Calculated properties

Measurements on YB2 (P6/mmm) at ambient pressure find a volume of 12.12 Å³/atom (diffraction). r2SCAN meta-GGA predicts that AlB2-type yttrium diboride (at 8 GPa) has a volume per atom of 11.6 A^3/atom.
an optimally tuned hybrid (PBE-based) predicts that bismuth tetroxide (C2/c, no. 15) has a tuned percentage of short-range HF exchange of 16.3 % and a second central moment of the Wannier function used in the tuning procedure of 1.05 Å².
r²SCAN+U predicts that Cr2Mn3F12 (R-3, no. 148) has a formation energy per atom of -2.93 eV atom⁻¹.
r2SCAN meta-GGA gives B5P (P4mm) a ρ of 1.77 g cm⁻³ and an E_coh of 5.63 eV atom⁻¹.
r2SCAN meta-GGA predicts that Pb4GeSe3Te2 (Cm, no. 8) (on the lattice of Pb4SnSe3Te2) has a harmonic average of the effective mass of holes over crystal directions of 0.226 m0.
HSE06 hybrid DFT predicts that Sn2AlCuAs4 (I-4, no. 82) has a theoretical direct band gap of 0.63 eV and a ρ of 5.24 g cm⁻³.
DFT (PBEsol) gives Ca3Pb (Pm-3m) a formation energy per atom of -0.42 eV atom⁻¹.
derived from perturbation theory for the dielectric response (r²SCAN) gives zirconium tetrabromide (P2/c, no. 13) a refractive index for light polarised along the slowest principal axis of 2.04 and a largest principal component of the Born dynamical charge on zirconium of 5.01 e.
r2SCAN meta-GGA predicts that Au3Ba2Na (Cmmm, no. 65) has a ρ of 8.44 g cm⁻³, an E_coh of 3.18 eV atom⁻¹ and a N(EF) of 0.555 per eV per atom.
r2SCAN meta-GGA gives PtC2N2 (Cmmm, no. 65) a formation energy per atom of 0.24 eV atom⁻¹.
Experimentally, Cd4SiS6 (Cc) has a density of 4.41 g/cm³ (monoclinic, direct density measurement). r²SCAN+rVV10 gives Cd4SiS6 (Cc) a ρ of 4.42 g cm⁻³, a ΔE vs. competing phases of -18 meV per atom and an E_coh of 3.40 eV atom⁻¹.
DFT (PBE) predicts that WTaN2 (P-6m2) has a density of states N(E) averaged over approximately EF ± 0.4 eV of 0.392 states/eV per atom.
r²SCAN+rVV10 predicts that Pt2RhSr3 (P63/mcm, no. 193) has a volume per atom of 27.0 A^3/atom.
LDA against the same mixture gives VNaSiO5 (C2/c, no. 15) (compare: mixture) an E(compound) − E(competing-phase mixture) in DFT-LDA of 5 meV per atom.
r2SCAN meta-GGA gives β-ditantalum nitride(2-1-12) a workfunction of 3.74 eV.
r²SCAN+rVV10 predicts that PdInCl7 (C2/m) has a ρ of 3.51 g cm⁻³, a ΔE vs. competing phases of 45 meV per atom and an E_coh of 2.73 eV atom⁻¹.
DFT (PBEsol) predicts that RbV3Sb5 (P6/mmm) has a ρ of 6.01 g cm⁻³ and a N(EF) of 0.73 per eV per atom.
DFT (PBE) gives Ir2KP2(001) (I4/mmm, no. 139) (another cut) a surface energy γ of 0.47 J/m².
Experiment gives CdI2 (phase not stated) a size of the birefringence of 0.3 (single crystal, at 400 nm, approximate, uniaxial negative, near absorption threshold) and a refractive index of 2.7 (at 600 nm). r²SCAN, of the electrons alone, at long wavelengths predicts that 2H-cadmium(II) iodide has an optical anisotropy Δn of 0.180 and an index of refraction (n) of 2.202.
r²SCAN+rVV10 gives Cr2SbTe (P-6m2) (-1.2% biaxial strain in the (0001) plane) a volume per atom of 21.8 A^3/atom.
a learned potential, quasi-harmonic to first order, on a structure that the potential relaxed and DFT didn't gives NiYSi (Pnma, no. 62) an αL (directional avg., 300 K, ML potential) of 11.0 ppm/°C, an average coefficient of linear thermal expansion between 300 and 1000 K from a machine-learned interatomic potential of 11.7 ppm/°C, an average Grüneisen parameter at room temperature from a machine-learning potential of 1.69, a (∂P/∂T)_V at room temperature from a machine-learned interatomic potential of 3.82 MPa/K, a MLIP-predicted coefficient of thermal expansion αa at room temperature of 13.8 ppm/°C and a MLIP-predicted axial thermal expansion coefficient αb at room temperature of 9.1 ppm/°C.
DFT (PBE) predicts that WSi (Pm-3m, no. 221) (on the lattice of RuSi) has a density of states N(E) averaged over approximately EF ± 0.2 eV of 0.966 states/eV per atom, a ⟨vF⟩ of 5.132 10⁵ m/s, a Drude ħω_p (rms average over x, y and z) of 9.062 eV and a directionally averaged resistivity–mean free path product of 3.888 10⁻¹⁶ Ω m².
r²SCAN+rVV10 gives AlNaSi (P4/nmm, no. 129) a flat-surface solar absorptance of 61 %, a −ε′/ε″ (633 nm) of 0.00 and a reflectivity R(λ = 633 nm) of 38 %.
r²SCAN+rVV10 gives K2CsP (Fm-3m, no. 225) a ρ of 3.09 g cm⁻³ and an E_coh of 1.90 eV atom⁻¹.